DFT results

With r²SCAN with HSE06 band edges, we obtain for a Mg substitutional on In in ordered In$_{0.5}$Ga$_{1.5}$O$_{3}$ (P$\bar{1}$, #2) (optimal growth conditions for forming the defect) (remark: further charges may be stable) an E$_{f}$(q = +1, E$_{F}$ = E$_{VBM}$) of 2.49 eV, an E$_{f}$(q = 0, E$_{F}$ = E$_{VBM}$) of 1.67 eV and an E$_{f}$(q = -1, E$_{F}$ = E$_{VBM}$) of 3.03 eV.

Calculations on a Cu antisite on the Si site in Cu$_{2}$HgSiS$_{4}$ (Pmn2$_{1}$, #31) (optimal growth conditions for forming the defect) with r²SCAN with HSE06 band edges yield an E$_{f}$(q = -3, E$_{F}$ = E$_{VBM}$) of 5.20 eV.

With r2SCAN, we obtain for Hf$_{3}$Fe$_{4}$Ge$_{4}$ (Immm, #71) a Hf 5d PDOS at E$_{F}$ (states/eV/Hf atom) of 0.48, a Fe 3d PDOS at E$_{F}$ (states/eV/Fe atom) of 0.61, a Ge 4s PDOS at E$_{F}$ (states/eV/Ge atom) of 0.005 and a Ge 4p PDOS at E$_{F}$ (states/eV/Ge atom) of 0.12.

With r²SCAN with HSE06 band edges, we obtain for Cu in an interstitial position in Mo$_{2}$O$_{4}$(P$_{2}$O$_{7}$) (Pnma, #62) (remark: further charges may be stable) an ε(2+/1+) − E$_{v}$ of 1.99 eV and an E$_{c}$ − ε(2+/1+) of 2.23 eV.

With r²SCAN+rVV10, we obtain for C4H12CaO10 (P-1) a distance to the convex hull of 71 meV per atom, a cohesive energy of the solid of 4.50 eV per atom and a crystal density of 1.87 g/cm³.

Calculations on C12H12NaO12Tb (C2221) with r²SCAN+rVV10 shifted to the HSE06 gap yield a refractive index for 589 nm light polarised parallel to the a-axis of 1.73, a refractive index n along [010] at λ = 589 nm of 1.82 and an index of refraction along c at a wavelength of 589 nm of 1.58.

With HISS, we obtain for the yttrium manganese gallium carbide YMn2Ga2C (P4/mmm, no. 123) ([100] axis strained uniaxially by -2%) an average DOS within approximately ±0.2 eV of the Fermi level of 0.291 states/eV per atom, a spin polarization near the Fermi level of -7.88 %, a max. atomic spin moment m$_{s}$ of 3.514 μ_B, a strain energy of 4.010 meV per atom and an applied uniaxial stress (σ > 0 for tension) of -4.035 GPa.

Calculations on copper (P6/mmm, #191) with PBEsol yield an average DOS within approximately ±0.4 eV of the Fermi level of 0.307 states/eV per atom.

With r2SCAN, we obtain for ordered Li$_{2}$SrGe$_{0.8}$Si$_{0.2}$O$_{4}$ (P1, #1) a computed band-gap energy of 4.85 eV.

Calculations on Tl3CeAc2Te6 (C2/m) with r²SCAN+rVV10 yield a ⟨q$_{Bader}$⟩(Tl) of 0.49 e, a ⟨q$_{Bader}$⟩(Ce) of 1.70 e, a ⟨q$_{Bader}$⟩(Ac) of 1.89 e and a ⟨q$_{Bader}$⟩(Te) of -1.16 e.

Calculations on K2HgGeCl6 (R3) with HSE06 yield a computed band-gap energy of 1.81 eV.

Calculations on the 121Sb Mössbauer spectrum of Nb$_{2}$VSb (Ama2, #40) with r2SCAN yield a Sb isomer shift relative to InSb of 3.34 mm/s, a Sb quadrupole coupling constant of 1.32 mm/s, a zz component of the Sb electric-field-gradient tensor in its principal axis system of -3.00 ×10²¹ V/m² and an EFG asymmetry parameter η at the Sb site of 0.22.

With HSE06+SOC, we obtain for electrons in Zn2Ga2O5 (R3m) a maximum S²σ/τ at 300 K of 2.1 ×10¹⁰ W/(m K² s), a maximum S²σ/τ at 600 K of 5.8 ×10¹⁰ W/(m K² s) and a maximum S²σ/τ at 900 K of 10 ×10¹⁰ W/(m K² s).

Calculations on barium hafnium sulfide (C2/m, #12) with r²SCAN+rVV10 yield a dE_g/dP of -97.2 meV/GPa, a computed volume deformation potential of the band gap a$_{V}$ of 4.40 eV, a computed dE_g^dir/d ln V of 4.76 eV and a B of 45.3 GPa.

Calculations on FrUI6 (C2) with HSE06 yield a computed smallest direct band-gap energy E$_{g}$,dir of 1.74 eV.

Calculations on the (10$\bar{1}$1) surface plane of TiWRe$_{2}$ (R$\bar{3}$m, #166) with r2SCAN yield a surface energy σ of 3.64 J/m^2.

With r2SCAN, we obtain for Ba2TiGe2O8 (P4bm) a B of 72.6 GPa.

With r²SCAN+U, we obtain for a randomly mixed alloy of SrMo$_{0.25}$Ru$_{0.75}$O$_{3}$ (Pm$\bar{3}$m, #221) an E$_{mix}$ of -22.6 meV per atom, a regular-solution coefficient of the mixing energy of -0.603 eV per shared site, a net spin moment m$_{s}$ of 0.30 μB per atom, a crystal density of 6.37 g/cm³ and a volume in excess of the Vegard's law prediction of -1.1 %.

When unstrained MgWO4 (P2/c) is measured, the refractive index is 2.0478 (at 633 nm, middle principal value, prism coupler). With HSE06+BSE, we obtain for wolframite-type magnesium tungstate (under biaxial strain of +1.6% in the (001) plane) a lowest direct exciton binding energy of 1.008 eV, a lowest optically allowed excitonic transition energy of 3.999 eV and a refractive index at 589 nm including excitonic effects of 2.195.

With r²SCAN+SOC, we obtain for TiFeZn (I4mm) a spin magnetization of 0.28 T.

Calculations on SrScAg$_{2}$Ga$_{2}$ (P$\bar{3}$m1, #164) (ε_[0001] = +0.75%, uniaxial) with SevenNet-0 (machine-learned potential) yield an atomic volume of 23.1 Å³/atom.

Calculations on La$_{2}$AgP$_{2}$O (C2/m, #12) (at 600 kelvin) with r2SCAN yield an intragranular κ$_{lat}$ along the a axis (grain size 100 nm) of 0.77 W/(m K), an intragrain lattice thermal conductivity along b for a grain size of 100 nm of 1.9 W/(m K) and a phonon thermal conductivity in the c direction inside one 100 nm grain of 0.96 W/(m K).

With r2SCAN, we obtain for Cu$_{5}$Zn$_{4}$Al (P4/mmm, #123) an average Bader volume of Cu of 13.7 Å^3, an average Bader volume of Zn of 12.2 Å^3 and an average Bader volume of Al of 7.7 Å^3.

Measurements on CoSbS (Pbca) find a thermal conductivity of 7.86 W/(m K) (polycrystal, 98% dense, 300 K, laser flash with DSC heat capacity). With r2SCAN, we obtain for cobalt antimony sulfide (Pbca, #61) (at 300 kelvin) a lattice thermal conductivity of 15 W/(m K), a κ$_{L}$ (isotopically pure) of 15 W/(m K), a lattice contribution to the thermal conductivity with 100 nm grains of 7.4 W/(m K), a phonon thermal diffusivity D$_{ph}$ of 6.9 mm²/s, a ρc_v of 2.21 MJ/(m³ K) and a heat-capacity-weighted anharmonic linewidth-to-frequency ratio in percent of 0.37.